Calculated properties

Within r2SCAN, monoclinic Cd2P3Cl (C2/c) (T = 300 K) is found to have a κ_ph ∥ a of 2.0 W/m-K, a κ_lat (b axis) of 1.4 W/m-K and a phonon thermal conductivity parallel to c of 2.2 W/m-K.

Within r2SCAN+rVV10 and HSE06, C4H10Cl2FeN2 (C2/c) is found to have a wavenumber of the most intense infrared band of 3339 cm⁻¹, a highest infrared intensity among the vibrational modes of 488 km/mol, a sum of IR intensities of 2124 km/mol and a highest polar longitudinal optical phonon frequency of 3346 cm⁻¹.

Within r2SCAN, LaTaO4 (C2/c) is found to have a 46 component of the elastic stiffness tensor in Voigt notation of -2.6 GPa.

rock-salt BaO (Fm-3m) was studied in r2SCANh, where its net magnetization equals 0.00 Bohr magnetons per atom.

Within r2SCAN + spin-orbit coupling, valence-band holes in monoclinic IrSbAs (P2_1/c) (remark: The undoped crystal's own electrons and holes change the coefficient by 10 μV/K or more up to 10¹⁸ per cm³ at 900 K, and the second set's often at heavier doping and lower temperature too. Those values hang on the gap, and on giving electrons and holes the same relaxation time. r2SCAN usually makes a gap too narrow. HSE06 gives these bands a gap of 1.22 eV) is found to have a thermoelectric power at 600 K and a carrier density of 1e+18 cm⁻³ of 652 uV/K, a thermoelectric power at 600 K and a carrier density of 1e+19 cm⁻³ of 454 uV/K, a thermoelectric power at 600 K and a carrier density of 1e+20 cm⁻³ of 264 uV/K and a thermoelectric power at 600 K and a carrier density of 1e+21 cm⁻³ of 109 uV/K.

Within r2SCAN, ZnSnO3 (R-3c) is found to have a Zn-site V_zz of 15.7 ×10²¹ V/m², a η_Q(Zn) of 0.00, a modulus of the zinc nuclear quadrupole coupling e²Qq/h of 46.4 MHz, a highest ν_NQR(Zn) of 13.9 MHz, a Sn-site V_zz of -0.36 ×10²¹ V/m² and a η_Q(Sn) of 0.00.

tetragonal YZn2Al2 (I4/mmm) was studied in r2SCAN (remark: metallic, and in good metals electrons carry most of the heat), where its κ_e (Wiedemann–Franz, 300 K) equals 60 W/m-K, its B/G equals 1.57, its longitudinal elastic wave velocity (v_l) equals 5.74 km/s, its transverse wave speed c_T equals 3.37 km/s, its average elastic wave velocity v_m equals 3.74 km/s, its θ_Debye equals 423 K and its κ_min equals 1.0 W/m-K.

A (100)-oriented surface of tetragonal MgZnBr4 (I4_1cd) was studied in r2SCAN, where its valence band maximum below the vacuum level equals 6.74 eV.

Within CHGNet 0.3.0 (machine-learned potential), cubic VIrSb (F-43m) (at 2.5 GPa) is found to have an average volume per atom of 18.8 Å³/atom.

glassy Si20.7Al8.1Zr8.1O49.1N13.9 was studied in r2SCAN+rVV10 (remark: a learned potential made the glass; this method failed its lab check; its conductivities tend to be low), where its k_AF (T = 600 K) equals 1.13 W/m-K.

Interstitial hafnium (Hf_i) in tetragonal HfO2 was studied in r2SCAN with HSE06 band edges (remark: further charges may be stable), where its emission FWHM at 300 K for hole capture in charge state +3 equals 0.58 eV.

monoclinic Ba2AgGa2 (C2/m) was studied in r2SCAN, where its volume-normalised absorption cross-section of a small spherical particle in water over 400–700 nm equals 28 μm²/μm³ and its volume-normalised absorption cross-section of a small spherical particle in water over 700–1350 nm equals 6.3 μm²/μm³.

Within HSE06, monoclinic LaCrO4Cl (C2/m) is found to have a computed bandgap energy of 2.87 eV.

hexagonal Zr2CoPTe (P6_3/mmc) was studied in r2SCAN, where its DOS at E_F with SOC equals 0.36 per eV per atom.

In the lab, U4Re7Si6 (Im-3m) shows a volume of 16.36 Å³/atom (diffraction). U4Re7Si6 (Im-3m) was studied in r2SCAN, where its average volume per atom equals 16.4 Å³/atom.

Within r2SCAN+rVV10, monoclinic KAgZrSe3 (P2_1/m) is found to have a nearest-neighbour Ag–Se distance of 2.59 angstrom, a nearest-neighbour Zr–Se distance of 2.65 angstrom and a nearest-neighbour K–Se distance of 3.26 angstrom.

A (100)-oriented surface of PbFCl-type BaFI (11.5 Å thick) was studied in PET-OMAD-S (machine-learned potential), where its specific surface energy equals 0.32 J m-2.

trigonal NbMo2S4Se2 (P3m1) was studied in r2SCAN+D3(BJ), where its average volume per atom equals 19.7 Å³/atom.

Within r2SCAN+rVV10, orthorhombic Y5Al2Sb2 (Cmce) is found to have a net magnetization of 0.10 Bohr magnetons per atom.

Within r2SCAN+rVV10, hexagonal KZnAs (P6_3/mmc) (T = 600 K) is found to have a κ_ph ∥ a of 2.6 W/m-K, a κ_lat (b axis) of 2.6 W/m-K and a phonon thermal conductivity parallel to c of 0.76 W/m-K.

Within r2SCAN+rVV10 with HSE06 band edges, LaCuO3(01-12) deposited on WO3(001) (remark: this method failed a lab check: a barrier's change between two metals on one substrate) is found to have a Schottky barrier Φ_n of -0.38 eV and a Schottky barrier Φ_p of 2.04 eV.

Within r2SCAN+rVV10, monoclinic La3Y4Te8 (C2/m) is found to have a mean Bader atomic volume of lanthanum of 23.6 Å³, a mean Bader atomic volume of yttrium of 17.7 Å³ and a mean Bader atomic volume of tellurium of 44.1 Å³.

Tungsten incorporated on the hafnium site (W_Hf) in glassy Hf2Si2N2O5 was studied in HSE06 (remark: this method failed its lab check in oxides; a learned potential made the glass), where its site-to-site spread (1σ) of the (+2/+1) transition level above the valence band maximum equals 0.26 eV, its site-to-site spread (1σ) of the (+1/0) transition level above the valence band maximum equals 0.37 eV and its site-to-site spread (1σ) of the (0/-1) transition level above the valence band maximum equals 0.28 eV.

Within r2SCAN, a (010)-oriented surface of orthorhombic La4NiSn8 (Pmm2) (La2Sn4 termination above La2NiSn4 and, on the other side, La2NiSn4 termination above La2Sn4) is found to have a mean specific surface energy of 1.05 J m-2 and a half the trace of the mean surface stress tensor (tensile positive) of 0.6 N/m.